| Compound | Space group | expt. | Functional | Remark | Result |
|---|---|---|---|---|---|
| VAl10 | Fd-3m, No. 227 | - | r2SCAN | - | V RMS displacement per axis at 0 K 0.037 Å; Al RMS displacement per axis at 0 K 0.056 Å |
| TaW | Cm | - | r2SCAN | - | 5d-projected local density of states at the Fermi level per eV per tantalum atom 0.60; 5d-projected local density of states at the Fermi level per eV per tungsten atom 0.55 |
| C26H22Br2N2O4 | P-1, No. 2 | - | r2SCAN+rVV10 | - | nearest-neighbour bond length d(H–O) 1.05 Å; nearest-neighbour bond length d(C–H) 1.08 Å; nearest-neighbour bond length d(C–O) 1.22 Å; nearest-neighbour bond length d(C–N) 1.33 Å; C–C nearest-neighbor distance 1.38 Å; nearest-neighbour bond length d(C–Br) 1.90 Å |
| CsNaZnS2 | C2/c, No. 15 | - | r2SCAN+rVV10 shifted to the HSE06 gap | - | energy at which direct absorption first reaches 1 per micrometre 3.77 eV; calculated absorption onset relative to the band gap 0.11 eV; energy at which direct absorption first reaches 10 per micrometre 4.75 eV; 589 nm absorption coefficient due to k-conserving transitions 0.00 per μm; ideal solar cell efficiency η (thickness L = 0.5 μm, direct absorption) 0.4 % |
| PbSe2 (lead diselenide) | I4/mcm, No. 140 | - | BEEF-vdW | - | V/N 28.6 A^3/atom |
| Mn5Ru6Ga | Cmmm | - | r2SCAN | - | EFG Vzz (Ga) -0.21 ×10²¹ V/m²; asymmetry parameter of the electric field gradient at Ga 0.31; Ga NQCC (absolute value) 0.868 MHz; highest nuclear quadrupole resonance frequency of gallium 0.441 MHz |
| MgPt2Ge | P63/mmc | - | r2SCAN+rVV10 | - | bulk modulus B 157 GPa |
| Y5SnBi4 | I4/m, No. 87 | - | r2SCAN+rVV10 | - | intraband plasma frequency 2.86 eV; root-mean-square Fermi velocity 5.75 ×10⁵ m/s; ρ0 × λ 37.0 ×10⁻¹⁶ Ω m²; lowest free-carrier plasma energy 2.78 eV; maximum plasma energy ħω_p 3.01 eV; resistivity–mean free path product along the best axis 34.0 ×10⁻¹⁶ Ω m² |
| La3Pd4In2 | C2/m, No. 12 | - | r2SCAN | metallic, and in good metals electrons carry most of the heat | K/μ 3.41; P-wave velocity VP 3.61 km/s; shear-wave speed cs 1.66 km/s; mean sound speed 1.87 km/s; θD 193 K; κph,min 0.46 W/mK |
| CuFeRu2O6 | C2/m | - | r2SCAN+U | the magnetic order is undecided | maximum local magnetic moment 3.97 Bohr magnetons; μ0M 0.00 T; abs((N_↑ − N_↓)/(N_↑ + N_↓)) at EF 0.00 %; magnetic energy difference ΔE = E_other − EFM (lowest-energy other order) -4 meV per magnetic atom |
| CaS (calcium monosulfide) | P6_3/mmc, No. 194 | - | r2SCAN + spin-orbit coupling | - | valence-band spin splitting 0.00 meV; linear-in-k valence-band spin-splitting parameter 0.00 eV Å; conduction-band spin splitting Δc 0.00 meV; spin-splitting parameter α of the conduction band 0.00 eV Å |
| Fe3V5O16 | P2, No. 3 | - | r2SCAN+U | - | iron 3d occupation number per atom 5.6; EF-referenced center of mass of the occupied Fe 3d partial DOS -7.29 eV; vanadium 3d occupation number per atom 2.9; EF-referenced center of mass of the occupied V 3d partial DOS -4.89 eV; oxygen 2p occupation number per atom 4.9; EF-referenced center of mass of the occupied O 2p partial DOS -4.45 eV |
| orthorhombic lead hafnium oxide | Pbam, No. 55 | volume = 13.97 Å³/atom (diffraction) | r2SCANh | - | V/N 14.0 A^3/atom |
| Ga2PoS4 | I4/m, No. 87 | - | r2SCAN | - | nearest-neighbour bond length d(Ga–S) 2.30 Å; nearest-neighbour bond length d(Po–S) 2.77 Å |
| ScHf | R-3m, No. 166 | - | r2SCAN | - | worst-axis resistivity scaling figure of merit ρ0 × λ 101 ×10⁻¹⁶ Ω m² |
| amorphous W48Zr38Al14 | - | - | r2SCAN | a learned potential made the glass; this method failed its lab check | total thermal conductivity λ at T = 600 K 9.92 W/mK |